Simulation summary

LaY5S6 [C2/m] by DFT-r2SCAN (remark: metallic, and in good metals electrons carry most of the heat) -> B/G 2.12, longitudinal acoustic velocity 5.66 km/s, transverse speed of sound 3.04 km/s, average elastic wave velocity vm 3.40 km/s, Debye temperature θD 362 K, κL,min 0.84 W m-1 K-1
B₄NiO₁₀Sc₂ [P2₁/c] by r2SCAN+U -> hole effective mass at 4° from [101] 3.1 mₑ, hole effective mass along the b axis 7.6 mₑ, mh at 29° to [100] 9.2 mₑ
Ag₂HgS₄Sn [I4̄2m] by HSE06 + SOC -> thermoelectric power of the undoped crystal parallel to the a axis at 600 K -561 uV/K, thermoelectric power of the undoped crystal parallel to the a axis at 900 K -363 uV/K, undoped thermopower at 600 K with ∇T along c -533 uV/K, undoped thermopower at 900 K with ∇T along c -349 uV/K
Ni₃SSe₃V [R3m] by r2SCAN + SOC -> mL(Ni) with spins along the c direction 0.051 μB, mL(V) with spins along the c direction -0.007 μB, orbital moment μL of Ni for spins parallel to the a axis 0.053 μB, orbital moment μL of V for spins parallel to the a axis -0.003 μB
Zr₀.₅₆Ti₀.₁₉Ta₀.₁₅Al₀.₁O₂.₀₂₅ glass by r2SCAN+rVV10 (remark: a learned potential made the glass) -> density 5.368 g/cm3, modulus of elasticity 119.688 GPa, mean cation coordination number 5.912, mean bond length 2.047 Å, ΔE_form -3.439 eV/atom
TiPtNiZn [I-4m2], -0.75% uniaxial strain along [100] by DFT-r2SCAN -> lowest Γ-point phonon frequency excluding acoustic modes (imaginary reported as negative) 138.8 cm⁻¹
Ag₂I₆O₁₈Ti [R3̄] by DFT-HSE06 -> calculated band-gap energy 3.88 eV
BRbSe₃ [P2₁/c], Sb(Se) center, Wyckoff position 4e at (0.44, 0.68, 0.68) by r2SCAN+rVV10 with HSE06 band edges -> acceptor ionization energy (0/-) 0.92 eV, (0/-) charge transition level below the CBM 1.58 eV
Ca₂O₆RuTi [P2₁/c] by DFT-r2SCAN -> ΔHf -2.76 eV/atom
anti-NiAs-type niobium mononitride, valence-band holes by HSE06 + SOC -> maximum S²σ/τ at 300 K 1.2 ×10¹⁰ W/(m K² s), maximum S²σ/τ at 600 K 5.0 ×10¹⁰ W/(m K² s), maximum S²σ/τ at 900 K 11 ×10¹⁰ W/(m K² s)
AgMg₅S₆ [C2/m] by DFT-r2SCAN -> cell volume per atom 17.9 A^3/atom
La4ZnSn3 [Pmm2] by DFT-r2SCAN -> mean Bader basin volume V_Bader of La 27.4 Å3, mean Bader basin volume V_Bader of Zn 29.4 Å3, mean Bader basin volume V_Bader of Sn 37.6 Å3
ReSc₂Si₂ [P4/mbm] by DFT-r2SCAN -> unscreened Drude plasma energy 3.34 eV, minimum unscreened plasma energy over polarizations 3.29 eV, position of the lowest plasmon resonance 18.43 eV, solar absorptance at zero transmittance 48 %, visible transmittance T_vis at a film thickness of 10 nm 26 %, spectral extent of optical hyperbolicity 0.00 eV
HfMn [Pm3̄m] by DFT-r2SCAN -> cell volume per atom 17.8 A^3/atom
ordered Cs₁.₅Rb₀.₅IrClBr₅ [Pmm2] by DFT-r2SCAN -> a 7.513 Å, b lattice parameter 7.538 Å, c-axis lattice parameter 10.56 Å, density 4.827 g/cm3, mean nearest-neighbour (NN) spacing 2.736 Å, shortest Cs nearest-neighbour distance 3.731 Å
caesium arsenide [P6₃cm] by DFT (LDA) -> cell volume per atom 41.7 A^3/atom; vs experiment: volume = 46.77 Å³/atom (293 K, diffraction)